Calculated properties

ordered Ga0.5Al0.5Sb (P-4m2, no. 115), 4 GPa
functional: PBEsol
minimum optical phonon frequency ω_min at the Γ point (imaginary modes negative): 42.61 1/cm
mean phonon thermal conductivity κph at a temperature of 300 K: 22.38 W/m-K
in-plane (⊥ c) lattice thermal conductivity at 300 K: 22.86 W/m-K
lattice thermal conductivity in the c direction at 300 K: 21.42 W/m-K
mean phonon thermal conductivity κph at 300 K, excluding phonon-isotope scattering: 22.79 W/m-K

AlTlCs2H6 (Fm-3m, no. 225)
functional: HSE06
calculated smallest direct band-gap energy Eg,dir: 2.67 eV
calculated electronic band gap Eg with SOC included: 1.63 eV
theoretical density: 4.81 g/cm3
energy relative to the most stable decomposition products: 82 meV/atom

rutile germania (P42/mnm, no. 136), 4 GPa
functional: PBE
hole eff. mass (directional harmonic avg.): 1.312 mₑ

ZnLiNaSe2 (Amm2, no. 38)
functional: at 0 K, r²SCAN
largest linear electro-optic coefficient at constant strain: 2.20 pm/V
maximum clamped electro-optic figure of merit n³r: 23.6 pm/V
maximum clamped n³r/ε (ε along the applied field): 2.93 pm/V

cesium fluoride (P63/mmc, no. 194)
functional: r2SCAN
theoretical density: 4.62 g/cm3
energy relative to the most stable decomposition products: 40 meV/atom
cohesive energy: 3.60 eV per atom
measured: CsF (Fm-3m): cohesive energy = 3.56 eV per atom; CsF (NaCl structure, Fm-3m): density = 4.627 g/cm³

AlGaSc2O6 (P-6m2, no. 187), (0001)-plane biaxial strain: -1.2%
functional: r2SCAN
electron effective mass m*: 0.59 mₑ

bismuth chloride oxide (Pnma, no. 62)
functional: r²SCAN+rVV10
average volume per atom: 19.4 Å³/atom
measured: BiOCl (P4/nmm): volume = 18.49 Å³/atom (293 K, diffraction)

HBTeO4 (P1)
functional: r²SCAN+rVV10
average volume per atom: 10.6 Å³/atom

Ba4Sb3 (I-43d, no. 220)
functional: PBEsol, quasi-harmonic to first order
average linear thermal expansion coefficient at 300 K (PBEsol): 17.4 10⁻⁶/K
PBEsol mean coefficient of linear thermal expansion (CLTE) between 300 and 1000 K: 17.7 10⁻⁶/K
GGA-PBEsol mean Grüneisen coefficient at 300 K: 1.46
thermal pressure coefficient αK_T at 300 K (PBEsol): 1.55 MPa/K

CuCsF3 (I4/mcm, no. 140)
functional: r²SCAN+rVV10
theoretical density: 5.34 g/cm3
energy relative to the most stable decomposition products: -12 meV/atom
cohesive energy: 3.91 eV per atom

WTaSe4 (C2/m, no. 12), 2D slab, 1-layer-thick film
functional: optB88-vdW
DOS near EF (about ±0.2 eV): 0.532 states/eV per atom

Sr2FeTcO6 (C2/m)
functional: r2SCAN
maximum atomic magnetic moment μ_max: 3.78 Bohr magnetons
magnetisation μ0M: 0.09 T
absolute spin polarisation at the Fermi level: 100 %
ferromagnetic stabilization energy relative to the lowest competing magnetic order: -112 meV per magnetic atom